AlB4As5 (space group R3m); HSE06; E_form -0.1 eV per atom
matlockite-type lanthanum oxychloride; PBEsol; E_form -3.2 eV per atom [experimental value: formation enthalpy = -1005 kJ/mol (powder, 298 K, LaCl3 hydrolysis equilibrium with La solution calorimetry)]
Pd₈LaCaB₂ (space group P6/mmm, #191); r2SCAN; E_form -0.6 eV per atom
HfZrSnSe6 (space group R3); r2SCAN (remark: doubtful: it includes the strain energy of another functional's geometry); E_form -1.1 eV per atom
Cu₃AgNa₂O₆ (space group C2/m, #12); r2SCAN+U; E_form -0.9 eV per atom
half-Heusler RuZrTe; r2SCAN+rVV10; E_form -0.8 eV per atom
AlBi₃Sb₂O₁₁ (space group Pc, #7); r2SCAN; E_form -1.7 eV per atom
BiTl₂LiBr₆ (space group P2₁/c, #14); r2SCAN+rVV10; E_form -1.1 eV per atom